Simulation summary

At the the RPA on the rivals' mixture (on r2SCAN's orbitals) level, orthorhombic Sr3PbO4 (space group Pmn21, orthorhombic) shows an E_RPA(compound) − E_RPA(competing phases) of 8 meV per atom.
According to DFT-r2SCAN, orthorhombic CaLa2Ni (space group Cmcm, orthorhombic) has a reflectance at a wavelength of 450 nm of 51 %, a reflectance at a wavelength of 550 nm of 57 %, a reflectance at a wavelength of 633 nm of 56 % and a reflectance at a wavelength of 650 nm of 56 %.
At the r2SCAN+rVV10 level, monoclinic TiS3 (001)/rock-salt KI (100) shows a work of separation of 0.232 J m⁻², a smallest cross-interface atomic separation of 3.45 Å and an interfacial dipole shift of 0.0966 eV.
According to DFT-r2SCAN, monoclinic CuV3O8 (space group Cm, monoclinic) has a K/μ of 3.07, a speed of longitudinal sound waves of 5.45 km s⁻¹, a sound velocity vT (shear mode) of 2.60 km s⁻¹, a mean acoustic wave velocity of 2.92 km s⁻¹, a T_Debye of 377 K and an amorphous limit of the lattice thermal conductivity of 1.1 W/mK.
At the DFT-HSE06 level, monoclinic Cs2BaCeO4 (space group P2/m, monoclinic) shows a computed lowest direct bandgap of 3.71 eV, a computed band-gap energy (incl. SOC) of 3.53 eV and a computed direct band gap with SOC of 3.64 eV.
According to r2SCAN+rVV10, NiInTe2 (space group I-42d) has a DOS-weighted average of E − EF over occupied Te 5s states of -11.91 eV, a 5p orbital population per Te atom (occupied states) of 4.3 and a DOS-weighted average of E − EF over occupied Te 5p states of -3.64 eV.
At the r2SCAN+rVV10 level, monoclinic Be2I3Cl (space group Cm, monoclinic) shows a dNN(Be–Cl) of 2.03 Å and a dNN(Be–I) of 2.42 Å.
According to DFT-r2SCAN, TiMoB2 (space group Amm2) has an atomic volume of 10.2 Å3/atom.
At the DFT-r2SCAN level, Au3In (space group I4/mmm) shows a bulk modulus B of 128 GPa.
At the r2SCAN+U level, MgZnNiF6 (space group P-31c) shows a bulk modulus B of 112 GPa.
At the r2SCAN+U level, Mn15SnO24 (space group R-3) shows an electric field gradient Vzz at Sn of 2.90 ×10²¹ V/m² and a η of the EFG at Sn of 0.00.
At the BLYP level, AlB2-type ScB2 (space group P6/mmm) shows a polycrystalline shear modulus G of 179 GPa, an orientation-averaged Young's modulus of 404 GPa, a Poisson's ratio of a randomly oriented polycrystal of 0.127, an elastic modulus C11 of 465 GPa, an elastic modulus C12 of 51.0 GPa and an elastic modulus C13 of 61.2 GPa. Experiment gives it a Young's modulus of 480 GPa (experiment quoted from Levchenko et al.).
At the DFT-r2SCAN level, monoclinic Cs6Au5H (space group C2/m, monoclinic) shows an atomic volume of 45.6 Å3/atom.
At the r2SCAN+SOC level, positive charge carriers (holes) in monoclinic Li5GaS4 (space group P21/m, monoclinic) shows a peak thermoelectric power factor per relaxation time at 300 K of 6.2 ×10¹⁰ W/(m K² s), a peak thermoelectric power factor per relaxation time at 600 K of 16 ×10¹⁰ W/(m K² s) and a peak thermoelectric power factor per relaxation time at 900 K of 28 ×10¹⁰ W/(m K² s).
According to r2SCAN+rVV10, monoclinic RbTaSBr4 (space group C2, monoclinic) has a density of states effective mass for electrons of 1.9 m_0, a conduction band effective density of states Nc at 300 K of 6.4e+19 cm^-3, an energy separation between the two lowest conduction bands of 0.53 eV, a hole effective mass mp* of 2.6 m_0, a m*_DOS,h of 6.4 m_0 and an effective density of states in the valence band at 300 K of 4.1e+20 cm^-3.
According to mBEEF, a Cd substitutional on Si (CdSi) in cubic SiC2N4 (space group Pn-3m, cubic) (1 of 4 replaced) has a total magnetic moment per cell of 2 Bohr magnetons and a max. atomic spin moment ms of 0.256 Bohr magnetons.